Computed values

DFT (r2SCAN) gives SrScMg4 (F-43m) an energy above hull of 75 meV/atom, a cohesive energy of 2.11 eV/atom, a states at Fermi level of 0.72 per eV per atom, an unenhanced Sommerfeld coefficient of 10.20 mJ/(mol K²) and a density of 2.36 g/cm³. DFT (r2SCAN) predicts that Fe4Ir5Zn (P4/mmm) has an energy above hull of 11 meV/atom, a cohesive energy of 5.78 eV/atom, a states at Fermi level of 0.25 per eV per atom, an unenhanced Sommerfeld coefficient of 5.9 mJ/(mol K²), a density of 15.49 g/cm³ and a formation energy with spin-orbit coupling of -0.193 eV/atom. PBEsol+DMFT predicts that C54 TiSi2 (Fddd) (-3.6% biaxial strain in the (001) plane, other dimensions held) has an electronic heat capacity coefficient γ of 2.754 mJ/(mol K²). When TiSi2 (Fddd) is measured, the Sommerfeld coefficient is 3.36 mJ/(mol K²) (from 1.6 to 22 K, from the heat capacity, on a single crystal). r2SCAN+rVV10 gives Na2CeThTe4 (P2/m) an energy above hull of 26 meV/atom, a cohesive energy of 4.30 eV/atom, a states at Fermi level of 0.69 per eV per atom, an unenhanced Sommerfeld coefficient of 12.96 mJ/(mol K²), a density of 5.90 g/cm³ and a formation energy with spin-orbit coupling of -1.417 eV/atom. DFT (r2SCAN) gives RhPd3Pt2 (P4/mmm) an energy above hull of 39 meV/atom, a cohesive energy of 4.84 eV/atom, a states at Fermi level of 1.40 per eV per atom, an unenhanced Sommerfeld coefficient of 19.86 mJ/(mol K²), a density of 15.07 g/cm³ and a formation energy with spin-orbit coupling of 0.005 eV/atom. DFT (r2SCAN) gives LiSr3As2H (Pnma) a vibrational entropy (50 K) of 28.0 J/(mol K), a vibrational entropy (100 K) of 84.7 J/(mol K), a vibrational entropy (200 K) of 168.7 J/(mol K), a vibrational entropy (298 K) of 225.4 J/(mol K), a vibrational entropy (600 K) of 336.0 J/(mol K) and a vibrational entropy (1000 K) of 422.1 J/(mol K). DFT (r2SCAN) predicts that Ca2Pd3Ge4Si (P-4m2) has an energy above hull of 87 meV/atom, a cohesive energy of 4.24 eV/atom, a states at Fermi level of 0.36 per eV per atom, an unenhanced Sommerfeld coefficient of 8.5 mJ/(mol K²) and a density of 6.44 g/cm³. r2SCAN+rVV10 predicts that V3MoSe8 (Pm) has an energy above hull of 24 meV/atom, a cohesive energy of 4.34 eV/atom, a states at Fermi level of 0.12 per eV per atom, an unenhanced Sommerfeld coefficient of 3.4 mJ/(mol K²) and a density of 5.97 g/cm³.